compound  space group  system  experiment  method  remark  result
Cs2GeCl6 (110)  #225  terminated by 2 Cl, with Cs2GeCl2 beneath  -  r2SCAN+rVV10  -  energy of occupied surface states above the valence band maximum 0.20 eV; average surface stress (fxx + fyy)/2 (positive in tension) 0.0 N/m
PtInTe4 (platinum indium telluride)  #12  -  -  r2SCAN+rVV10  -  cell volume per atom 27.7 Å3/atom
C8H4N4O2Pb  #20  n-type carriers  -  r2SCAN + SOC  The electrons are so heavy that they may hop rather than move in bands, which the calculation assumes  thermoelectric power at 300 K and a carrier density of 1e+18 cm⁻³ -717 μV K⁻¹; thermoelectric power at 300 K and a carrier density of 1e+19 cm⁻³ -519 μV K⁻¹; thermoelectric power at 300 K and a carrier density of 1e+20 cm⁻³ -320 μV K⁻¹; thermoelectric power at 300 K and a carrier density of 1e+21 cm⁻³ -120 μV K⁻¹
FeNi2RhN (iron nickel rhodium nitride)  #123  -  -  r2SCAN + SOC  -  μ_orb of Ni (spins ∥ c) 0.044 Bohr magnetons; μ_orb of N (spins ∥ c) 0.001 Bohr magnetons; m_orb(Ni) for M ∥ a 0.030 Bohr magnetons
CuBe2GaS4 (copper beryllium gallium sulfide)  #121  for T = 300 K  -  r²SCAN  -  ω at 50% κph accumulation (100 nm grains) 89 cm-1; ω at 90% κph accumulation (100 nm grains) 220 cm-1
FeCoNi4S8 (iron cobalt nickel sulfide)  #119  neutral S antisite on the Ni site, 28 atoms/cell  -  r2SCAN+rVV10  -  electronic DOS in a window of about ±0.4 eV centered on the Fermi energy 0.531 states/eV per atom
Ti6GaSi (titanium gallium silicide)  #187  -  -  r²SCAN  -  bulk elastic modulus 133 GPa
Na2HTeSO5F3  #14  -  -  r²SCAN  -  elastic tensor component C11 65.3 GPa; elastic tensor component C12 24.3 GPa; elastic tensor component C13 30.6 GPa; elastic tensor component C22 42.5 GPa; elastic tensor component C23 24.4 GPa; elastic tensor component C33 49.3 GPa
cubic CaTe(100)/phase III KNO3(11-20) junction  -  -  -  r2SCAN+rVV10  -  separation work 0.44 J m-2; shortest interatomic distance across the interface 2.34 Å; interfacial dipole energy 0.85 eV
KTaO3  Pm-3m  on the r2SCAN structure  smallest direct gap = 4.35 eV (single crystal, spectroscopic ellipsometry)  G0W0 from PBE  -  calculated smallest direct gap 4.40 eV
K2Fr2OI2  #139  -  -  PBE0-1/3  -  calculated minimum direct band gap 3.663 eV
CdPb4S4Se  #160  -  -  r²SCAN  without LO-TO splitting  highest phonon wavenumber at q = 0 (without LO–TO splitting) 240 cm-1